MnHCl$_{4}$ [No. 15] by r2SCAN+U+rVV10 shifted to the HSE06 gap -> refractive index extrapolated to infinite wavelength 1.93, ion-clamped dielectric constant 3.73, real part of the complex refractive index at 589 nm 2.00, long-wavelength birefringence 0.291, double refraction for 589 nm light 0.618, optical absorption edge at 1 μm⁻¹ (direct transitions only) 1.82 eV
BaCoO$_{2}$ [No. 152] by DFT (r2SCAN) -> bulk modulus B$_{0}$ 91 GPa
ordered GeSe$_{0.875}$S$_{0.125}$(1$\bar{1}$2) [No. 2], terminated by 4 Se, with Se$_{3}$S beneath by r2SCAN+rVV10 -> vertical relaxation of surface selenium (negative towards the centre of the slab) 0.06 Å
C$_{6}$H$_{4}$IN$_{3}$ [No. 14] by r2SCAN+rVV10 -> formation energy relative to the convex hull 394 meV atom⁻¹, atomisation energy per atom 4.93 eV per atom, crystallographic density D$_{x}$ 2.48 g cm⁻³, formation energy with SOC 0.174 eV per atom
orthorhombic AIS, holes by r2SCAN with spin–orbit coupling (remark: The undoped crystal's own electrons and holes change the coefficient by 10 μV/K or more up to 10¹⁸ per cm³ at 900 K, and the second set's often at heavier doping and lower temperature too. Those values hang on the gap, and on giving electrons and holes the same relaxation time. r2SCAN usually makes a gap too narrow. HSE06 gives these bands a gap of 1.61 eV) -> maximum S²σ/τ at 300 K for abs(S) ≥ 100 μV/K 9.7 ×10¹⁰ W/(m K² s)
BiCdCl [Cm] by r2SCAN+rVV10 -> electron mass parallel to the b-axis 0.16 m0, m$_{n}$* at 13° to the bc-plane normal 0.21 m0, m$_{e}$* (13° from [001]) 0.35 m0
GaNbF$_{6}$ [No. 148] by DFT (r2SCAN) -> conduction-band effective mass 7.10 m0
K2Ag2NpTe4 [C2/m] by r2SCAN+rVV10 -> formation energy relative to the convex hull 0.0 meV atom⁻¹, atomisation energy per atom 3.50 eV per atom, crystallographic density D$_{x}$ 6.11 g cm⁻³, formation energy with SOC -0.921 eV per atom
RbNaBa$_{5}$Sc$_{4}$Sn$_{4}$ [No. 107] by r2SCAN+rVV10 -> ΔH$_{f}$ -0.6 eV per atom
Ca$_{3}$Cu$_{4}$Sn$_{4}$ [No. 12] by DFT (r2SCAN) -> maximum ρλ over the transport axes 30.6 ×10⁻¹⁶ Ω m²
Na$_{2}$ThCl$_{6}$ [No. 162] by rVV10 -> bulk modulus B$_{0}$ 14 GPa
Ba2CuHfSe5 [Cmc21] by r2SCAN+rVV10 -> maximum ρλ over the transport axes 290 ×10⁻¹⁶ Ω m²
Zn$_{3}$Te$_{2}$Se [No. 9], vacancy on the selenium sublattice, at the defect's most favorable μ limit by r2SCAN+rVV10 with HSE06 band edges -> defect formation energy ΔH$_{D}$,q (q = -4, E$_{F}$ = E$_{V}$) 10.75 eV
Y2Ag2In3 [C2/m] by DFT (r2SCAN) -> 400–700 nm absorption cross section per volume of a sphere in water in the small-particle limit 18 μm²/μm³, 700–1350 nm absorption cross section per volume of a sphere in water in the small-particle limit 5.2 μm²/μm³
Na$_{2}$Sr$_{2}$Ag$_{15}$ [No. 166] by DFT-PBEsol -> magnetic moment 0.0 Bohr magnetons per atom
dicopper oxide (Cu$_{2}$O) [No. 224], vacancy on the copper sublattice next to the hydrogen interstitial by hybrid DFT (HSE06) -> pair binding energy for V$_{\mathrm{Cu}}^{1-}$ + H$_{\mathrm{i}}^{1+}$ -> (V$_{\mathrm{Cu}}$-H$_{\mathrm{i}}$)$^{0}$ (positive if bound) 2.63 eV
Cs$_{2}$NaTa$_{3}$O$_{9}$ [No. 164] by DFT-PBEsol (remark: doubtful: the result may have an error that comes from the set-up or the analysis) -> conduction-band effective mass 0.42 m0
Li$_{2}$BaCd$_{2}$Ge$_{2}$ [No. 166] by r2SCAN with spin–orbit coupling (remark: The undoped crystal's own electrons and holes change the coefficient by 10 μV/K or more up to 10²¹ per cm³ at 300 K, up to 10²¹ at 600 K and up to 10²¹ at 900 K, and the second set's often at heavier doping and lower temperature too. Those values, of which some even have their sign reversed, hang on the overlap, and on giving electrons and holes the same relaxation time. r2SCAN can close a real gap. HSE06 gives these bands no gap) -> Seebeck tensor component S$_{cc}$ at 300 K without doping -33 uV/K, Seebeck tensor component S$_{cc}$ at 600 K without doping -60 uV/K, Seebeck tensor component S$_{cc}$ at 900 K without doping -78 uV/K
F-terminated diamond(111) with a Ga overlayer by DFT (r2SCAN) -> areal energy density of the interface -5.02 J m-2
Ni$_{2}$RuPd [No. 123] by DFT (r2SCAN) -> average Bader volume of Ni 10.5 Å³, average Bader volume of Ru 13.7 Å³, average Bader volume of Pd 14.7 Å³
Hf$_{2}$Te(001) [No. 12], HfTe-terminated, with Te beneath by DFT (r2SCAN) -> vertical relaxation of surface hafnium (negative towards the centre of the slab) -0.35 Å, vertical relaxation of surface tellurium (negative towards the centre of the slab) 0.00 Å
alpha-LiAlH4 [P21/c] by DFT (r2SCAN) -> volume 11 A^3/atom [lab value: volume 11.47 Å³/atom (diffraction)]
Ag$_{2}$SiSe$_{3}$ [No. 14], vacancy on the selenium sublattice, 4e site at (0.04, 0.75, 0.85), most favorable growth conditions for the defect by r2SCAN with HSE06 band edges (remark: further charges may be stable) -> defect formation energy ΔH$_{D}$,q (q = +2, E$_{F}$ = E$_{V}$) 1.04 eV, defect formation energy ΔH$_{D}$,q (q = +1, E$_{F}$ = E$_{V}$) 1.46 eV, defect formation energy ΔH$_{D}$,q (q = 0, E$_{F}$ = E$_{V}$) 1.38 eV
Y$_{2}$Sc$_{2}$In$_{2}$O [No. 139] by DFT (r2SCAN) -> elastic modulus c$_{11}$ 150 GPa, elastic modulus c$_{12}$ 60.9 GPa, elastic modulus c$_{13}$ 36.6 GPa, elastic modulus c$_{33}$ 140 GPa, elastic modulus c$_{44}$ 39.4 GPa, elastic modulus c$_{66}$ 85.9 GPa